First-principles data

hexagonal NdCuSi (neodymium copper silicide) (P6₃/mmc, #194); DFT-r2SCAN; plasma frequency along the a axis 3.4 eV; plasma frequency ω_p along c 1.6 eV
tetragonal Ag₂Au₃ intermetallic (I4/mmm, #139); PBEsol + SOC; ħΩ_p 7.8 eV; rms Fermi velocity 1.18 ×10⁶ m/s; Allen–Dynes logarithmically averaged phonon energy 9.9 meV; λ-weighted rms phonon frequency √⟨ω²⟩ 12 meV; λ⟨ω²⟩ 22 meV²; λ-weighted median phonon energy 10 meV
orthorhombic MoP (molybdenum phosphide) (Pnma, #62); DFT-r2SCAN; plasma frequency along the a axis 4.0 eV; plasma frequency along the b axis 3.6 eV; plasma frequency ω_p along c 2.6 eV
tetragonal CaPd₂As₂ (calcium palladium arsenide) (I4/mmm, #139); DFT-r2SCAN; ħΩ_p 5.0 eV; rms Fermi velocity 0.71 ×10⁶ m/s; density of states at the Fermi level for both spins 0.35 per eV per atom; Eliashberg coupling constant λ 0.57; electron–phonon transport coupling constant λ_tr 0.58; phonon energy at which the cumulative transport electron-phonon coupling reaches half its total 7.6 meV; vs experimental value: electron–phonon coupling constant = 0.474 (by McMillan's formula, inverted McMillan formula from Tc and the Debye temperature)